Calculated properties

Q: What does DFT (r2SCAN) give for Y<sub>4</sub>AuC<sub>2</sub>Bi (space group P-6m2)?
A: The modulus of rigidity is 45.0 GPa, the elastic modulus (E) is 115 GPa, the Poisson ratio (ν) is 0.28, the crystallographic density D<sub>x</sub> is 7.49 g cm⁻³, the hydrostatic bulk modulus is 86.5 GPa and the universal elastic anisotropy index is 0.01.

Q: What does DFT (r2SCAN) give for KNbF<sub>6</sub> (potassium hexafluoroniobate) (space group P4<sub>2</sub>/mcm)?
A: The modulus of rigidity is 4 GPa and the elastic modulus (E) is 11 GPa.

Task: estimate the DFT (r2SCAN) result for Hf2Bi (space group C2/m).
Answer: modulus of rigidity 53.8 GPa, elastic modulus (E) 137 GPa, Poisson ratio (ν) 0.28, crystallographic density D<sub>x</sub> 13.3 g cm⁻³, hydrostatic bulk modulus 102 GPa and universal elastic anisotropy index 1.0

Task: estimate the r2SCAN+U+rVV10 result for FeBrCl<sub>2</sub> (space group C2/c).
Answer: modulus of rigidity 7 GPa and elastic modulus (E) 17 GPa

Task: estimate the r2SCAN+rVV10 result for InAl<sub>2</sub>As<sub>3</sub> (space group Cc).
Answer: modulus of rigidity 39 GPa and elastic modulus (E) 98 GPa

Q: What does DFT (LDA) give for La<sub>3</sub>Rh<sub>9</sub>SiB<sub>5</sub> (space group P-62m)?
A: The modulus of rigidity is 101 GPa and the elastic modulus (E) is 264 GPa.

Q: What does DFT-PBEsol give for SrLa<sub>3</sub>Te<sub>4</sub> (space group Cmmm)?
A: The modulus of rigidity is 26 GPa and the elastic modulus (E) is 68 GPa.

Q: What does DFT (r2SCAN) give for NaErP<sub>2</sub>S<sub>6</sub> (space group P-1)?
A: The modulus of rigidity is 17.1 GPa, the elastic modulus (E) is 43.0 GPa, the Poisson ratio (ν) is 0.26, the crystallographic density D<sub>x</sub> is 3.30 g cm⁻³, the hydrostatic bulk modulus is 29.2 GPa and the universal elastic anisotropy index is 0.58.

Q: What does r2SCAN+rVV10 give for In(TeO3)F (space group P21/c)?
A: The modulus of rigidity is 21.7 GPa, the elastic modulus (E) is 55.0 GPa, the Poisson ratio (ν) is 0.27, the crystallographic density D<sub>x</sub> is 5.99 g cm⁻³, the hydrostatic bulk modulus is 32.1 GPa and the universal elastic anisotropy index is 4.0.

Q: What does r2SCAN+rVV10 give for Rb<sub>2</sub>SnI<sub>6</sub> (rubidium hexaiodostannate) (space group Fm-3m)?
A: The modulus of rigidity is 7 GPa and the elastic modulus (E) is 18 GPa.

Q: What does DFT (r2SCAN) give for ScZr2Co3 (space group P-3m1)?
A: The modulus of rigidity is 72.2 GPa, the elastic modulus (E) is 182 GPa, the Poisson ratio (ν) is 0.26, the crystallographic density D<sub>x</sub> is 6.91 g cm⁻³, the hydrostatic bulk modulus is 127 GPa and the universal elastic anisotropy index is 0.01.

Q: What does DFT (r2SCAN) give for Y3AlO6 (space group Cmc21)?
A: The modulus of rigidity is 71 GPa and the elastic modulus (E) is 184 GPa.

Task: estimate the DFT (r2SCAN) result for TiRu<sub>4</sub>Al<sub>3</sub> (space group I4/mmm).
Answer: modulus of rigidity 114 GPa, elastic modulus (E) 291 GPa, Poisson ratio (ν) 0.28, crystallographic density D<sub>x</sub> 8.16 g cm⁻³, hydrostatic bulk modulus 224 GPa and universal elastic anisotropy index 0.03

Q: What does DFT (r2SCAN) give for LaHf2F11 (space group Ibam)?
A: The modulus of rigidity is 45.5 GPa, the elastic modulus (E) is 116 GPa, the Poisson ratio (ν) is 0.28, the crystallographic density D<sub>x</sub> is 5.37 g cm⁻³, the hydrostatic bulk modulus is 82.7 GPa and the universal elastic anisotropy index is 0.63.

Q: What does DFT (r2SCAN) give for Ac<sub>4</sub>Mg<sub>3</sub>Cd<sub>5</sub>Al<sub>8</sub> (space group P-4m2)?
A: The modulus of rigidity is 43 GPa and the elastic modulus (E) is 104 GPa.

Task: estimate the DFT (r2SCAN) result for Hf<sub>2</sub>Co<sub>2</sub>Pt<sub>2</sub>ZnAl (space group P-4m2).
Answer: modulus of rigidity 70.4 GPa, elastic modulus (E) 187 GPa, Poisson ratio (ν) 0.33, crystallographic density D<sub>x</sub> 13.1 g cm⁻³, hydrostatic bulk modulus 179 GPa and universal elastic anisotropy index 0.88

Task: estimate the DFT (r2SCAN) result for La<sub>2</sub>TaMoN<sub>5</sub> (space group P2<sub>1</sub>).
Answer: modulus of rigidity 57.6 GPa, elastic modulus (E) 141 GPa, Poisson ratio (ν) 0.23 and crystallographic density D<sub>x</sub> 8.08 g cm⁻³

Task: estimate the DFT (r2SCAN) result for alpha-tungsten disilicide.
Answer: modulus of rigidity 208 GPa, elastic modulus (E) 482 GPa, Poisson ratio (ν) 0.16, crystallographic density D<sub>x</sub> 9.90 g cm⁻³, hydrostatic bulk modulus 234 GPa and universal elastic anisotropy index 0.08
Measurements on it find a shear modulus of 204 GPa, a Young's modulus of 438 GPa (tetragonal), a Poisson's ratio of 0.14, a density of 9870 kg/m³ (C11b) and a bulk modulus of 222 GPa.

Task: estimate the r2SCAN+rVV10 result for Sr<sub>3</sub>SnS (space group Pnma).
Answer: modulus of rigidity 19 GPa and elastic modulus (E) 49 GPa

Q: What does r2SCAN+U give for CuAsO<sub>4</sub> (space group C2/c)?
A: The modulus of rigidity is 23 GPa and the elastic modulus (E) is 56 GPa.

Q: What does DFT (r2SCAN) give for MnCuGe (space group F-43m)?
A: The modulus of rigidity is 42 GPa and the elastic modulus (E) is 112 GPa.

Q: What does DFT (r2SCAN) give for Tm3Pt2Ga9 (space group Immm)?
A: The modulus of rigidity is 58 GPa and the elastic modulus (E) is 147 GPa.

Q: What does DFT (r2SCAN) give for TmFe4Si2 (space group Pnnm)?
A: The modulus of rigidity is 77.2 GPa, the elastic modulus (E) is 197 GPa, the Poisson ratio (ν) is 0.27, the crystallographic density D<sub>x</sub> is 7.64 g cm⁻³, the hydrostatic bulk modulus is 143 GPa and the universal elastic anisotropy index is 0.71.

Task: estimate the DFT (r2SCAN) result for NaAu<sub>3</sub>O<sub>4</sub> (space group C2/m).
Answer: modulus of rigidity 20 GPa and elastic modulus (E) 53 GPa

Q: What does DFT (r2SCAN) give for Mg<sub>3</sub>TeO<sub>6</sub> (magnesium orthotellurate) (space group R-3)?
A: The modulus of rigidity is 76.9 GPa, the elastic modulus (E) is 194 GPa, the Poisson ratio (ν) is 0.26, the crystallographic density D<sub>x</sub> is 4.47 g cm⁻³, the hydrostatic bulk modulus is 137 GPa and the universal elastic anisotropy index is 0.48.
Measurements on Mg3TeO6 (R-3) find a density of 4.45 g/cm³ (single crystal, X-ray density, X-ray diffraction).

Task: estimate the DFT (r2SCAN) result for Zr<sub>8</sub>N<sub>5</sub> (space group P-4m2).
Answer: modulus of rigidity 85.8 GPa, elastic modulus (E) 224 GPa, Poisson ratio (ν) 0.31, crystallographic density D<sub>x</sub> 6.82 g cm⁻³, hydrostatic bulk modulus 192 GPa and universal elastic anisotropy index 0.54

Q: What does DFT (r2SCAN) give for Pd<sub>3</sub>Te (space group I-4)?
A: The modulus of rigidity is 11.5 GPa, the elastic modulus (E) is 33.7 GPa, the Poisson ratio (ν) is 0.46, the crystallographic density D<sub>x</sub> is 10.7 g cm⁻³, the hydrostatic bulk modulus is 135 GPa and the universal elastic anisotropy index is 1.1.

Q: What does DFT (r2SCAN) give for Ca<sub>3</sub>La<sub>2</sub>Ir<sub>2</sub> (space group C2/m)?
A: The modulus of rigidity is 19.4 GPa, the elastic modulus (E) is 49.5 GPa, the Poisson ratio (ν) is 0.27, the crystallographic density D<sub>x</sub> is 6.19 g cm⁻³, the hydrostatic bulk modulus is 34.8 GPa and the universal elastic anisotropy index is 0.32.

Q: What does DFT (r2SCAN) give for ScFe<sub>6</sub>Ga<sub>6</sub> (space group Immm)?
A: The modulus of rigidity is 73 GPa and the elastic modulus (E) is 185 GPa.

Q: What does DFT (r2SCAN) give for ZrPd<sub>2</sub>Au<sub>6</sub> (space group C2/m)?
A: The modulus of rigidity is 39.2 GPa, the elastic modulus (E) is 109 GPa, the Poisson ratio (ν) is 0.38, the crystallographic density D<sub>x</sub> is 15.9 g cm⁻³, the hydrostatic bulk modulus is 157 GPa and the universal elastic anisotropy index is 0.47.

Task: estimate the r2SCAN+rVV10 result for La7C36O6 (space group P-31m).
Answer: modulus of rigidity 86 GPa and elastic modulus (E) 212 GPa

Q: What does DFT (r2SCAN) give for La3TiAl8 (space group R3m)?
A: The modulus of rigidity is 44.6 GPa, the elastic modulus (E) is 111 GPa, the Poisson ratio (ν) is 0.25, the crystallographic density D<sub>x</sub> is 4.47 g cm⁻³, the hydrostatic bulk modulus is 73.6 GPa and the universal elastic anisotropy index is 0.06.